Simulation summary

We ran r²SCAN+rVV10 on LiYTe2 (P-3m1) and found that its mean atomic volume is 28.3 A^3/atom.
When Ru2IrNi (P3m1) is calculated with MACE-MPA-0 (machine-learned potential), the min. optical phonon freq. at Γ (imag. as negative) is 97.59 cm-1.
We ran PBE on CuSn2P2 (R-3m) and found that its calculated electronic band gap is 0.00 eV.
When stannite CFTS is calculated with r²SCAN+rVV10, the mean atomic volume is 19.4 A^3/atom. In experiments on it, the volume is 19.91 Å³/atom (diffraction).
When CsCl-type ScCd is calculated with SCAN, the mean atomic volume is 21.4 A^3/atom.
We ran r2SCAN on boron monosulfide (I4/m) and found that its E_form is -0.43 eV atom⁻¹.
We ran PBEsol on LiZn3 (P6_3/mmc) and found that its mean atomic volume is 13.5 A^3/atom.
We ran HSE06 on BaAg2TiSe4 (Cc) and found that its calculated minimum direct band gap is 2.47 eV.
We ran r²SCAN, from the Fermi surface on Mn2RhPd (Fm-3m) and found that its ⟨ω_p⟩ is 4.65 eV.
When cadmium sulfate (I-42m) is calculated with r2SCAN, the magnetization M is 0.00 μ_B/atom.
When BaSrPt2As2 (P63/mmc) is calculated with r2SCAN, the calculated electronic band gap is 0.00 eV.
We ran r²SCAN+rVV10 on BaHgIn3 (I4mm) and found that its magnetization M is 0.00 μ_B/atom.